Computed values

Task: estimate the DFT (r2SCAN) result for Sc$_{2}$PdGa$_{2}$ [P4/mbm].
Answer: ΔE$_{hull}$ 12 meV/atom, cohesive energy per atom 4.36 eV per atom, density of states at the Fermi energy 0.58 per eV per atom, bare electronic specific heat coefficient γ 6.85 mJ/(mol K²) and crystal density 6.18 g/cc

Q: What does PBEsol+DMFT give for Hf$_{3}$MnCo$_{2}$ [P-3m1]?
A: The electronic specific heat coefficient is 17.202 mJ/(mol K²).

Task: estimate the PBEsol+DMFT result for V4Fe5Ge [P4/mmm].
Answer: electronic specific heat coefficient 104.6 mJ/(mol K²)

Q: What does DFT (r2SCAN) give for Ti$_{4}$NiInN$_{2}$ [P-6m2]?
A: The ΔE$_{hull}$ is 98 meV/atom, the cohesive energy per atom is 5.54 eV per atom, the density of states at the Fermi energy is 0.62 per eV per atom, the bare electronic specific heat coefficient γ is 11.60 mJ/(mol K²) and the crystal density is 6.26 g/cc.

Task: estimate the DFT (r2SCAN) result for chalcopyrite CuAlS$_{2}$.
Answer: 300 K volume 18.55 A^3/atom, theoretical density at a temperature of 300 K 3.46 g/cc, B$_{static}$ 88 GPa, inverse compressibility at 0 K 86 GPa, inverse compressibility at 300 K 85 GPa and constant-pressure heat capacity at 300 K 87.2 J/(mol K)
Measurements on CuAlS2 (I-42d) find a volume of 18.57 Å³/atom (diffraction), a density of 3.47 g/cm³ (chalcopyrite) and a bulk modulus of 94 GPa (chalcopyrite).

Task: estimate the r2SCAN, harmonic result for TaB [I41/amd].
Answer: ω$_{upper}$/ω$_{lower}$ of the lowest phonon gap (r2SCAN, 1 for no gap) 2.18, zero-point energy (r2SCAN) 68.9 meV/atom and r²SCAN-calculated S$_{vib}$ at 298 K 37.4 J/(mol K)

Q: What does DFT (r2SCAN) give for fluorite-type CoSi$_{2}$ [Fm-3m]?
A: The average linear CTE at 300 K is 7.822 ppm/°C, the mode-averaged Grüneisen parameter at T = 300 K is 1.672, the constant-pressure heat capacity at 300 K is 64.23 J/(mol K) and the 298.15 K entropy is 59.43 J/(mol K).
Experimentally, it has a linear thermal expansion coefficient of 10.04 10⁻⁶/K, a heat capacity of 65.47 J/(mol K) (298.15 K) and a standard entropy of 15.3 cal/(mol K) (CaF2 type, 298 K).

Task: estimate the r2SCAN+U result for Ni$_{15}$O$_{16}$ [R-3m].
Answer: ΔE$_{hull}$ 33 meV/atom, density of states at the Fermi energy 0.17 per eV per atom, bare electronic specific heat coefficient γ 12.4 mJ/(mol K²) and crystal density 6.54 g/cc